Simulation summary

Compound	Space group	Case	Method	Remark	Result	observed
LiCaCoH6	F-43m	(110) surface, 9.4 Å film	HSE06	-	calculated direct band gap 4.401 eV	-
trigonal lithium iodide	#164	+0.5% axial strain in the [1-100] direction	rVV10	-	min. optical phonon freq. at Γ (imag. as negative) 45.39 cm⁻¹	-
triclinic Mn3Se4	#2	-	r2SCAN	-	mean atomic volume 21.2 A^3/atom	-
rhombohedral Y8CP3Te4	#166	-	r²SCAN+rVV10	-	L* 63; color coordinate a* 0.00; colour coordinate b* 1; C*_ab 1	-
Ba2InTaO6	Fm-3m	(111) surface, ending in half a plane of In over BaO3, from the bulk band edges	HSE06	-	surface electron affinity -0.92 eV	-
triclinic CsAg2TcCl8	#2	-	r²SCAN+rVV10	-	d_NN(Tc–Cl) 2.35 Å; d_NN(Ag–Cl) 2.44 Å; d_NN(Cs–Cl) 3.50 Å	-
tetragonal Ba13Sn8Si6P22	#121	-	r²SCAN+rVV10	-	density-of-states mass of conduction electrons 0.81 m0; CB effective density of states at room temperature 1.8e+19 per cm³; energy distance from the lowest conduction band to the next 0.23 eV; hole effective mass 2.4 m0; hole DOS mass m_dh 3.6 m0; N_V (300 K) 1.7e+20 per cm³	-
lanthanum zirconate pyrochlore(211) slab	-	-	HSE06, as a correction to r²SCAN+rVV10	-	surface HSE06 ionization potential 6.40 eV; electron affinity χ of the lowest-energy surface calculated with HSE06 0.80 eV	-
monoclinic Sr2RuFeS6	#12	-	PBEsol	-	mean S-site bond distance (CN = 2) 2.347 Å	-
cubic ZnSc2Se4	#227	-	r2SCAN	-	bulk modulus B 68 GPa	-
cubic HgCd3Se4	#215	-	r²SCAN+rVV10	-	total magnetic moment per atom 0.00 Bohr magnetons per atom	-
monoclinic PdCuZn	#11	-	r2SCAN	-	ε_1 at 633 nm -7.7; imaginary part of the dielectric function at 633 nm 13	-
tetragonal TiTaAl6	#123	-	r2SCAN	-	C_abs/V of a small sphere in water (400–700 nm) 7.2 μm²/μm³; C_abs/V of a small sphere in water (700–1350 nm) 3.4 μm²/μm³	-
tetragonal La4Zn3Sb8	#121	-	r²SCAN+rVV10	-	avg. Im ε_inter for λ from 800 to 2500 nm 12	-
TiIr	Pm-3m	-	AM05	-	N(E) within ~0.2 eV of E_F 1.666 states/eV per atom; relative energy E_rel (reference: Cmmm structure) 108.2 meV atom⁻¹	-
orthorhombic ScCoIn	#62	-	r2SCAN	-	d(log moment)/d(log volume) 1.62; bulk modulus B 87.9 GPa	-
AlSbB2O6	C2/c	-	rev-vdW-DF2	-	calculated energy gap 2.64 eV	-
cubic BaSrBiSbO6	#216	-	r²SCAN+SOC	-	bandgap (r2SCAN, SOC included) 1.97 eV	-
TiZn2 on Si(001)	-	-	r²SCAN with HSE06 band edges	this method failed its lab check	Schottky barrier to the conduction band 0.33 eV; Schottky barrier to the valence band 0.78 eV	-
tetragonal Pt7Al2Sn	#139	-	r2SCAN	-	hyperbolic window width 0.00 eV; avg. Im ε_inter for λ from 800 to 2500 nm 53	-
Mo3PdPtN	P213	-	r2SCAN	-	interband part of Im ε(ω) at a photon energy of 3 eV 25; interband part of Im ε(ω) at a photon energy of 5 eV 10	-
tetragonal Hf2TiTaN	#123	-	r2SCAN	metallic, and in good metals electrons carry most of the heat	B/G 1.78; longitudinal speed of sound 5.08 km s⁻¹; transverse sound velocity 2.88 km s⁻¹; average acoustic velocity 3.20 km s⁻¹; characteristic Debye temperature Θ 375 K; minimum lattice contribution to the thermal conductivity 0.93 W/mK	-
hexagonal Mg6AuBi2	#189	-	r2SCAN	-	enthalpy of formation -0.36 eV per atom	-
rhombohedral trinickel diselenide(11-20) slab	#155	terminated by a half layer of Ni over 2 Se and, on the other side, terminated by a half layer of Ni over 2 Ni	r2SCAN	-	averaged surface energy E_surf 1.11 J m⁻²; mean direction-averaged surface stress (tensile positive) -0.1 N/m	-
La3Mg2TaO9	P21/c	-	r2SCAN	-	zz component of the Ta electric-field-gradient tensor in its principal axis system -2.69 ×10²¹ V/m²; EFG asymmetry parameter η at the Ta site 0.75; magnitude of C_Q(Ta) 206 MHz; max. NQR freq. (Ta) 41.6 MHz	-
orthorhombic KAuGa	#62	-	r2SCAN	-	bulk modulus B 38 GPa	-
monoclinic PtAg4Au3	#12	-	r2SCAN	-	C44 35.5 GPa; C55 31.5 GPa; C66 29.4 GPa; C15 12.0 GPa; C25 -6.8 GPa; C35 -8.7 GPa	-
Sr3P2S8	R-3c	-	r²SCAN+rVV10	-	electron effective mass m* 1.30 m0	-
monoclinic Li3Ca2USe6	#12	-	r2SCAN	-	density-of-states mass of conduction electrons 14 m0; CB effective density of states at room temperature 1.3e+21 per cm³; energy of the next same-spin conduction band above the lowest conduction band 0.00 eV; hole DOS mass m_dh 25 m0; N_V (300 K) 3.1e+21 per cm³; spacing between the uppermost valence band and the next one of like spin 0.23 eV	-
beta-Si3N4	P63/m	B on Si's site next to C on N's site	PBE0	-	double donor level (2+/+) above E_v 0.52 eV; donor level (+/0) above E_v 1.55 eV; acceptor ionization energy (0/-) 2.05 eV; double acceptor level (-/2-) above E_v 3.51 eV	-
tetragonal Sr2PdPt4Ge3	#115	-	r2SCAN	-	Ge 4p orbital occupancy per atom 3.0; germanium 4p band centre (filled states only, Fermi level at zero) -3.82 eV	-
monoclinic carbon dioxide	#14	-	PET-OMAD-S (machine-learned potential)	-	mean atomic volume 7.5 A^3/atom	CO2 (Pa-3): volume 14.82 Å³/atom (150 K, diffraction)